Computed values

L10 AgAu, biaxial ε∥ = +0.5%, (100) plane
functional: SevenNet-l3i5 (machine-learned potential)
wavenumber of the lowest-lying optical phonon at the Brillouin zone centre (negative if imaginary): 89.96 cm-1

layered LiCoO2 (R-3m), -1.5% biaxial strain in the (0001) plane
functional: PET-OMAD-S (machine-learned potential)
wavenumber of the lowest-lying optical phonon at the Brillouin zone centre (negative if imaginary): 260.0 cm-1
lattice thermal conductivity (κxx + κyy + κzz)/3 at 300 K: 33.78 W/m-K
300 K lattice thermal conductivity (LTC) transverse to the c axis: 46.35 W/m-K
lattice thermal conductivity parallel to c (300 K): 8.644 W/m-K
average lattice thermal conductivity of the isotopically pure crystal at 300 K: 34.64 W/m-K
lab value: unstrained LiCoO2 (R-3m): thermal conductivity = 4 W/(m K) (polycrystal, 280 K, steady-state)

D022 niobium trialuminide, [110] axis strained uniaxially by -2%
functional: PBEsol
wavenumber of the lowest-lying optical phonon at the Brillouin zone centre (negative if imaginary): 175.0 cm-1

Li6O4Zn (No. 137), biaxial ε∥ = +1%, (001) plane
functional: PET-OMAD-S (machine-learned potential)
wavenumber of the lowest-lying optical phonon at the Brillouin zone centre (negative if imaginary): 131.7 cm-1

C2SiZr (No. 156)
functional: PBEsol
wavenumber of the lowest-lying optical phonon at the Brillouin zone centre (negative if imaginary): 165.5 cm-1

Be (P63/mmc)
functional: r²SCAN
wavenumber of the lowest-lying optical phonon at the Brillouin zone centre (negative if imaginary): 475.5 cm-1
ρab (phonon-limited, 300 K): 2.890 μΩ cm
phonon contribution to the c-axis resistivity at 300 K: 3.872 μΩ cm
electron MFP at 300 K: 66.68 nm
lab value: resistivity = 3.21 μΩ cm (in the basal plane, 293 K, critical evaluation of published data), resistivity = 3.57 μΩ cm (along c, 298 K)

half-Heusler HfNiSi
functional: r²SCAN
wavenumber of the lowest-lying optical phonon at the Brillouin zone centre (negative if imaginary): 245.1 cm-1

InN4Sc2Y (No. 65)
functional: PBEsol
wavenumber of the lowest-lying optical phonon at the Brillouin zone centre (negative if imaginary): 119.3 cm-1

MoTaW2 (No. 47)
functional: PBE
wavenumber of the lowest-lying optical phonon at the Brillouin zone centre (negative if imaginary): 138.9 cm-1

AlN2Sc (No. 156), constrained to the GaAlN2 lattice
functional: PET-OMAD-S (machine-learned potential)
wavenumber of the lowest-lying optical phonon at the Brillouin zone centre (negative if imaginary): 169.2 cm-1

CO4Si (No. 216)
functional: PBE
wavenumber of the lowest-lying optical phonon at the Brillouin zone centre (negative if imaginary): -212.9 cm-1
⟨ε∞⟩: 2.326
static refractive index n(0) averaged over directions: 1.525
optical birefringence (extraordinary minus ordinary): 0.000

cubic magnesium germanide
functional: PBE
wavenumber of the lowest-lying optical phonon at the Brillouin zone centre (negative if imaginary): 208.3 cm-1

cubic lanthanum dihydride
functional: PBE
wavenumber of the lowest-lying optical phonon at the Brillouin zone centre (negative if imaginary): 800.2 cm-1

AsGaP2Sb2 (No. 119)
functional: PBEsol
wavenumber of the lowest-lying optical phonon at the Brillouin zone centre (negative if imaginary): -27.44 cm-1

AsCsSn (No. 186)
functional: PET-MAD-S 1.6 (machine-learned potential)
wavenumber of the lowest-lying optical phonon at the Brillouin zone centre (negative if imaginary): 33.96 cm-1

BiNa (No. 123)
functional: SevenNet-l3i5 (machine-learned potential)
wavenumber of the lowest-lying optical phonon at the Brillouin zone centre (negative if imaginary): 76.40 cm-1